monoclinic Ba₂P₇I (space group P2₁/m) / HSE06 hybrid DFT / theoretical bandgap energy: 2.44 eV
monoclinic AgMgHgAlO₄ (space group P2/m) / r2SCAN with independent particles and HSE06's gap / polarization anisotropy of the absorption onset: 0.14 eV / ε∞ (IPA): 5.61 / theoretical maximum solar cell efficiency for a film 500 nm thick: 8.3 % / α(589 nm): 0.00 per μm
triclinic C₂₀H₂₂CuO₄ (space group P1̄) / r2SCAN+rVV10 / average volume per atom: 8.8 Å^3/atom; vs measured: volume = 9.38 Å³/atom (200 K, diffraction)
NaPdNp2Se4 (space group Cmcm) / r2SCAN meta-GGA / EFG Vzz (Na): 0.24 ×10²¹ V/m² / asymmetry parameter of the electric field gradient at Na: 0.77 / Na quadrupolar coupling magnitude: 0.599 MHz / highest ν_NQR(Na): 0.328 MHz
orthorhombic MgCuP (space group Pnma), carbon dopant on a phosphorus site (C_P), in the growth limit that most favours this defect / r2SCAN with HSE06 band edges / energy of defect formation with the Fermi level at the gap centre: 2.92 eV
CaMgTe2 (space group R-3m) / r2SCAN+rVV10 / energy above the hull (EAH): 34 meV per atom / cohesive energy per atom: 3.70 eV atom⁻¹ / density: 4.59 g cm⁻³ / formation energy with SOC: -1.435 eV atom⁻¹
Hf2TiRh9 (space group P-3m1) / PET-OMAD-S (machine-learned potential) (remark: without LO-TO splitting) / highest phonon wavenumber at q = 0 (without LO–TO splitting): 233 cm⁻¹
WInO4 (space group P21/c) / r2SCAN meta-GGA / ΔHf: -2.01 eV atom⁻¹
hexagonal WAl₅(0001) surface (space group P6₃22), slab: large / r2SCAN meta-GGA / r²SCAN ΔE_ads(O): -2.133 eV
monoclinic Ba₂TiO₄ (barium orthotitanate) (space group P2₁/c) / r2SCAN meta-GGA / EST(h⁺): 0.72 eV / STH level depth: 2.04 eV
cubic Ag₂MoO₄ (silver molybdate) (space group Fd3̄m) / r2SCAN meta-GGA / modulus of rigidity (G): 11.2 GPa / E: 32.3 GPa / Poisson ratio (ν): 0.44 / density: 6.21 g cm⁻³ / bulk modulus: 84.5 GPa / universal anisotropy index A^U: 0.16; vs measured: density = 6.18 g/cm³
Sc4Cu2AgGa (space group R-3m) / r2SCAN meta-GGA (remark: metallic, and in good metals electrons carry most of the heat) / K/G: 2.28 / longitudinal acoustic velocity: 5.14 km/s / transverse speed of sound: 2.70 km/s / vm: 3.02 km/s / ΘD: 342 K / minimum lattice thermal conductivity: 0.85 W/m·K